DFT results

Compound, Space group, Case, Theory, Mean atomic volume [A^3/atom], observed
trigonal EuMg2Bi2, #164, -, r2SCAN meta-GGA, 31.3, "volume = 30.90 Å³/atom (173 K, diffraction)"
hexagonal LaPdBi, #194, -, r²SCAN+rVV10, 26.3, -
rhombohedral CeB2C, #166, -, r2SCAN meta-GGA, 11.9, volume = 11.85 Å³/atom (diffraction)
orthorhombic PtCuAl, #44, -, DFT (PBEsol), 13.4, -
zinc-blende GaP, #216, at 4 GPa, MS2, 19.9, GaP (F-43m) at ambient pressure: volume = 20.24 Å³/atom (diffraction)
β-LiAl, -, +2% [110] uniaxial strain, PET-OMat-S (machine-learned potential), 16.1, -
triclinic WI2Cl4, #2, -, HSEsol, 30.9, -
rhombohedral VF3, #167, -, HSE06+D3, 12.4, volume = 12.95 Å³/atom (diffraction)